DFT results

We ran DD-r2SCANH on B3 AlP (structure relaxed at the r²SCAN level) and found that its calculated least direct gap is 4.61 eV. When it is measured, the smallest direct gap is 3.63 eV (zincblende, at zone centre, extrapolated to 0 K). We ran HSE06+D3 on Sr2SCl2 [P-3m1] and found that its calculated least direct gap is 5.12 eV, its calculated band gap with spin-orbit coupling is 4.82 eV, its density is 3.37 g/cm³ and its energy above competing phases is 60 meV/atom. When Ba₄GeSb₄ [P4₂/nmc] is calculated with r2SCAN+rVV10, the calculated least direct gap is 0.07 eV and the calculated band gap with spin-orbit coupling is 0.00 eV. When La₃N₂Cl₃ [Cmcm] is calculated with HSE06 hybrid DFT, the calculated least direct gap is 2.72 eV and the calculated band gap with spin-orbit coupling is 2.25 eV. We ran HSE06 hybrid DFT on ZrBaO₃ [R3̄] and found that its calculated least direct gap is 5.97 eV and its calculated band gap with spin-orbit coupling is 5.88 eV. Measurements on ZrBaO3 (cubic perovskite, Pm-3m) find a smallest direct gap of 4.89 eV (UV-visible transmittance) and a band gap of 4.8 eV (powder, UV-visible spectroscopy). When ZnCu₂GeTeS₃ [Cm] is calculated with HSE06 hybrid DFT, the calculated least direct gap is 1.13 eV. We ran HSE06 hybrid DFT on Pb₂AgBrCl₄ [C2/m] and found that its calculated least direct gap is 4.05 eV, its calculated band gap with spin-orbit coupling is 3.17 eV and its calculated least direct gap with spin-orbit coupling is 3.39 eV. When ThAgNSe [P4/nmm] is calculated with HSE06 hybrid DFT, the calculated least direct gap is 1.68 eV, the calculated band gap with spin-orbit coupling is 1.51 eV, the density is 9.03 g/cm³ and the energy above competing phases is -15 meV/atom. We ran r2SCAN meta-GGA on PdSrGeO₅ [C2/c] and found that its calculated least direct gap is 0.27 eV. When GaMg₂AgTe₄ [I4̄2m] is calculated with HSE06 hybrid DFT, the calculated least direct gap is 2.13 eV. We ran HSE06 hybrid DFT on V₃CrO₈ [Cm] and found that its calculated least direct gap is 0.74 eV. We ran HSE06 hybrid DFT on Tl4IBr3 [Cmmm] and found that its calculated least direct gap is 2.49 eV, its calculated band gap with spin-orbit coupling is 2.20 eV and its calculated least direct gap with spin-orbit coupling is 2.20 eV.